Calculated properties

In the lab, CaO3Pt (Cmcm) shows a Grüneisen parameter of 1.16 (291 K, expansion and compression by neutron powder diffraction). Calculations on post-perovskite CaO3Pt with PET-OMAD-S (machine-learned potential) yield a linear CTE α_avg (300 K) of 7.956 ppm/K, a Grüneisen parameter at 300 K of 1.332, a heat capacity at constant pressure (300 K) of 96.40 J/(mol K) and an entropy S at T = 298.15 K of 92.35 J/(mol K).
With r2SCAN+rVV10, we obtain for melt-quenched amorphous Ge19S13Se40Si28 (remark: a learned potential made the glass) a lattice vibrational entropy at 300 K of 3.93 k_B per atom and a zero-point vibrational energy (ZPVE) of 40.5 meV/atom.
With DFT-r2SCAN, we obtain for Al3Ge9Y8 (space group C2/m) an E_hull of 12 meV/atom, a cohesive energy of 4.75 eV/atom, a total DOS at the Fermi energy of 0.43 per eV per atom, a Sommerfeld constant without mass enhancement of 20.4 mJ/(mol K²) and a D_calc of 5.60 g cm⁻³.
Calculations on B3Os2 (space group P6_3/mmc) with DFT-r2SCAN yield a frequency of the lowest Γ-point optical mode (negative values denote imaginary frequencies) of 93.21 cm-1, a linear CTE α_avg (300 K) of 4.282 ppm/K, an α_⊥c(300 K) of 5.023 ppm/K, a linear thermal expansion coefficient parallel to the c axis at 300 K of 2.800 ppm/K, a Grüneisen parameter at 300 K of 1.553 and a heat capacity at constant pressure (300 K) of 84.60 J/(mol K).
With DFT-r2SCAN, we obtain for FeZn2 (space group I41/amd) an E_hull of 23 meV/atom, a cohesive energy of 2.54 eV/atom, a total DOS at the Fermi energy of 0.39 per eV per atom, a Sommerfeld constant without mass enhancement of 2.76 mJ/(mol K²) and a D_calc of 7.96 g cm⁻³.
Calculations on melt-quenched amorphous Hf0.85Si0.15OxNy (N/(N+O) = 0.5) with r2SCAN+rVV10 (remark: a learned potential made the glass) yield a lattice vibrational entropy at 300 K of 2.36 k_B per atom and a zero-point vibrational energy (ZPVE) of 73.5 meV/atom.
Measurements on NiSi (Pnma) find a linear thermal expansion coefficient of 12 10⁻⁶/K (approximate average for polycrystalline thin film), a heat capacity of 10.9 cal/(mol K) (293 K) and a standard entropy of 47.58 J/(mol K) (298.15 K, adiabatic calorimetry). With DFT-PBEsol, we obtain for epsilon-FeSi-type NiSi a frequency of the lowest Γ-point optical mode (negative values denote imaginary frequencies) of 117.0 cm-1, a linear CTE α_avg (300 K) of 12.27 ppm/K, a Grüneisen parameter at 300 K of 2.202, a heat capacity at constant pressure (300 K) of 46.02 J/(mol K) and an entropy S at T = 298.15 K of 52.02 J/(mol K).
With PBEsol+DMFT, we obtain for Co2Ge3Ni (space group P4/mmm) an electronic specific heat coefficient of 21.060 mJ/(mol K²).